First-principles data

| Formula | Symmetry | System | experiment | Theory | Remark | Result |
|---|---|---|---|---|---|---|
| ZnK2Si2O6 | C222_1 | - | - | r²SCAN | - | G 32.1 GPa; Young's modulus of elasticity 80.9 GPa; Poisson ratio 0.26; crystal density 3.13 g/cm3; bulk modulus (K) 51.8 GPa; universal anisotropy index (5G_V/G_R + K_V/K_R − 6) 0.81 |
| Ga4In3Pd4 | Immm | - | - | r²SCAN | - | PDOS(E_F) of palladium 4d orbitals per eV per atom of Pd 0.19; PDOS(E_F) of indium 5s orbitals per eV per atom of In 0.13; PDOS(E_F) of indium 5p orbitals per eV per atom of In 0.23; PDOS(E_F) of gallium 4s orbitals per eV per atom of Ga 0.095; PDOS(E_F) of gallium 4p orbitals per eV per atom of Ga 0.35 |
| Cu2PuSi2 | I4/mmm | - | - | r²SCAN | - | average QTAIM atomic volume of Pu 19.8 Å³; average QTAIM atomic volume of Cu 13.5 Å³; average QTAIM atomic volume of Si 16.2 Å³ |
| Al3Ni12Nb | P4/mmm | - | - | r²SCAN | - | G 105 GPa; Young's modulus of elasticity 269 GPa; Poisson ratio 0.29; crystal density 8.12 g/cm3; bulk modulus (K) 209 GPa; universal anisotropy index (5G_V/G_R + K_V/K_R − 6) 0.88 |
| RuSbAs | Pmn2_1 | hole carriers | - | r2SCAN with spin–orbit coupling | The undoped crystal's own electrons and holes change the coefficient by 10 μV/K or more up to 10¹⁹ per cm³ at 600 K and up to 10²⁰ at 900 K, and the second set's often at heavier doping and lower temperature too. Those values hang on the gap, and on giving electrons and holes the same relaxation time. r2SCAN usually makes a gap too narrow. HSE06 gives these bands a gap of 0.72 eV | maximum S²σ/τ at 300 K 36 ×10¹⁰ W/(m K² s); maximum S²σ/τ at 600 K 89 ×10¹⁰ W/(m K² s); maximum S²σ/τ at 900 K 120 ×10¹⁰ W/(m K² s) |
| iron disilicide | P4/mmm | - | - | r²SCAN | - | 400–700 nm absorption cross section per volume of a sphere in water in the small-particle limit 8.2 μm²/μm³; 700–1350 nm absorption cross section per volume of a sphere in water in the small-particle limit 4.9 μm²/μm³ |
| TiBiO3Cl | C2/m | - | - | r2SCAN+rVV10 | - | energy above the convex hull 38 meV atom⁻¹; cohesive energy 5.29 eV/atom; crystal density 5.95 g/cm3; ΔE_f with SOC -2.324 eV/atom |
| Hf2ZrGeO8 | I-42m | electrons | - | r2SCAN with spin–orbit coupling | - | 900 K Seebeck coefficient when doped to 1e+18 carriers per cubic centimeter -834 μV/K; 900 K Seebeck coefficient when doped to 1e+19 carriers per cubic centimeter -636 μV/K; 900 K Seebeck coefficient when doped to 1e+20 carriers per cubic centimeter -437 μV/K; 900 K Seebeck coefficient when doped to 1e+21 carriers per cubic centimeter -238 μV/K |
| Rb2SeCl6 | Fm-3m | - | volume = 27.59 Å³/atom (diffraction) | HSE | - | volume 29.6 Å³/atom |
| CaLaPt2Si2 | P-3m1 | - | - | r²SCAN | - | elastic stiffness C11 177 GPa; elastic stiffness C12 116 GPa; elastic stiffness C13 62.5 GPa; elastic stiffness C33 100 GPa; elastic stiffness C44 34.4 GPa; elastic stiffness C14 -3.4 GPa |
| RhNiSc4 | C2/c | - | - | r²SCAN | - | ρ × λ (worst axis) 41.1 ×10⁻¹⁶ Ω m² |
| Sr2C3 | Fdd2 | - | - | r²SCAN | - | n-type DOS effective mass 3.2 m₀; effective DOS N_c (T = 300 K) 1.4e+20 per cm³; energy of the next conduction band above the lowest one 0.20 eV; hole effective mass 1.1 m₀; hole density-of-states effective mass 1.8 m₀; valence band effective density of states N_v at 300 K 6.1e+19 per cm³ |
| ordered Hf0.5Zr0.5O2 | Pc | defect pair of a silicon dopant on a hafnium site and an aluminum dopant on a hafnium site, an ordered alloy | - | HSE | - | E_b (energy cost of separating the pair) for Al_Hf^0 + Si_Hf^0 -> (Al_Hf–Si_Hf)^0 0.75 eV; E_b (energy cost of separating the pair) for Al_Hf^-1 + Si_Hf^0 -> (Al_Hf–Si_Hf)^-1 0.81 eV |
| Cr3InMn2Se8 | R-3m | - | - | r2SCAN with spin–orbit coupling | - | spin contribution to the magnetization 0.70 T |
| C2H8Cl3MnN | P2_1/c | - | - | HSE | - | calculated minimum direct energy gap 5.58 eV |
| cadmium borohydride | P4_2nm | - | - | r²SCAN | - | average electronic permittivity ε_el 2.97 |
| BeHg3Te4 | I-42m | - | - | r2SCAN+rVV10 | - | in-plane (ab) electron effective mass 0.049 m₀; electron effective mass along the c axis 0.065 m₀ |
| CeEuAgTe2Se | Cmcm | - | - | r2SCAN+rVV10 | - | calculated minimum direct energy gap 0.37 eV |
| Ti11Ba4O26 | P1 | - | - | r²SCAN | signs depend on the cell's orientation | nonlinear optical coefficient d22 -1.97 pm/V; nonlinear optical coefficient d33 1.63 pm/V; nonlinear optical coefficient d32 1.32 pm/V; nonlinear optical coefficient d31 1.23 pm/V; nonlinear optical coefficient d11 -0.63 pm/V; nonlinear optical coefficient d16 0.63 pm/V |
| TiSc2N | Immm | on the lattice of Sc2ZrN | - | r²SCAN | - | lowest zone-center optical phonon frequency (negative if imaginary) 153.0 cm⁻¹ |
| CuIr4La2Sb3 | P-4m2 | - | - | r²SCAN | - | calculated E_gap with SO coupling 0.00 eV |
| AlGa3Ag | P6_3mc | - | - | r²SCAN | - | ε″ (interband, 0.5 eV) 189; ε″ (interband, 0.75 eV) 190; ε″ (interband, 1 eV) 103; ε″ (interband, 1.25 eV) 64; ε″ (interband, 1.5 eV) 41; ε″ (interband, 2 eV) 21 |
| Sn2VTa | I4mm | at 2 GPa | - | GGA-PBEsol | - | lowest zone-center optical phonon frequency (negative if imaginary) 69.49 cm⁻¹ |
| PdSrSi | P2_13 | (110) facet, outermost layer Sr, subsurface PdSrSi | - | r²SCAN | - | displacement of surface strontium atoms away from the middle of the slab -0.27 Å |
| orpiment (arsenic trisulfide) | P2_1/c | free carriers (electrons) | - | HSE06 with spin–orbit coupling | - | 300 K Seebeck coefficient when doped to 1e+18 carriers per cubic centimeter -645 μV/K; 300 K Seebeck coefficient when doped to 1e+19 carriers per cubic centimeter -447 μV/K; 300 K Seebeck coefficient when doped to 1e+20 carriers per cubic centimeter -250 μV/K; 300 K Seebeck coefficient when doped to 1e+21 carriers per cubic centimeter -74 μV/K |
| hafnium pyrovanadate | Pa-3 | - | - | r2SCAN with spin–orbit coupling | - | valence-band spin splitting Δ_v 0.00 meV; k-linear spin-splitting coefficient of the valence band 0.00 eV Å; split-off gap in the conduction band 0.003 eV; conduction-band spin splitting 0.00 meV; spin-splitting strength α in the conduction band 0.00 eV Å |
| MgVF6 | P-1 | (011) surface, ending in F over 2 F, from the bulk band edges | - | r2SCAN+U | - | surface ionization potential 8.17 eV |
| GaNaS2 | I-42d | - | - | GGA-PBEsol | - | Debye temperature from elastic constants 234.8 K |
| Na2MnF6 | P-31m | spins alternating (0001) planes | - | r²SCAN | - | largest atomic spin magnetic moment 2.575 μ_B; energy difference ΔE with respect to the ferromagnetically initialised state -0.34 meV per Mn atom |
| FeCl3F4 | P-1 | - | - | r2SCAN+U+rVV10 | - | magnetization M 0.00 μB/atom |
| rhodium trifluoride | R-3c | - | - | HSE | - | ε_∞ 3.71; refractive index n 1.93; double refraction 0.072; reflectivity below the band gap 0.100; electronic polarizability 5.30 Å³ per formula unit |
| amorphous hafnium lutetium aluminum oxide (Lu/(Hf+Lu+Al) = 0.16, Al/(Hf+Lu+Al) = 0.09) | - | - | - | r2SCAN+rVV10 | a learned potential made the glass | mass per unit volume 9.053 g/cm3; Young's modulus of elasticity 149 GPa; average number of nearest neighbors per cation 6.24; average distance between bonded atoms 2.110 Å; energy of formation ΔE_f -3.70 eV/atom |